Calculations on BaCa₃O₄ (Cmmm) (external pressure of 6 GPa) with rigid-ion Morse (force field) yield a volume of 14.4 Å³ per atom.
With r2SCAN, we obtain for Ba₂SrZn₂P₄ (C2/m) a volume of 24.8 Å³ per atom.
With PBEsol, we obtain for Ca2SeF2 (I4/mmm) a volume of 17.2 Å³ per atom.
With HSE06, we obtain for Co₂NiCuAl₂In₂ (Pmm2) (m/n superlattice, m = 1, n = 1) (remark: doubtful) a volume of 14.2 Å³ per atom.
With r2SCAN, we obtain for AlV₂O₄ (I4₁/amd) a volume of 10.0 Å³ per atom. When AlV2O4 (Fd-3m) is measured, the volume is 9.82 Å³/atom (diffraction).
With r2SCAN, we obtain for CaC₆ (Cmmm) a volume of 9.8 Å³ per atom.
With r2SCAN+rVV10, we obtain for RaP₃ (P2₁/c) a volume of 26.3 Å³ per atom.
Calculations on Sr₂RhAu₃In₄ (P4̄m2) with r2SCAN yield a volume of 24.2 Å³ per atom.